Calculated properties

At the r2SCAN+rVV10 level, Ga2 I8 Na1 [C2/m] shows a magnetic moment of 0.06 μB/atom.
According to r2SCAN, Co1 Ge1 Mn1 [P63/mmc] (-0.75% strain applied along the [11-20] axis) has a magnetic moment of 1.45 μB/atom. Experimentally, unstrained Co1 Ge1 Mn1 (P63/mmc) has a net moment of 0.927 μB/atom.
According to r2SCAN, Ge1 Ti2 Zr1 [Cmcm] has a magnetic moment of 0.00 μB/atom.
At the r2SCAN level, Sc2MoN [P4/nmm] shows a magnetic moment of 0.00 μB/atom.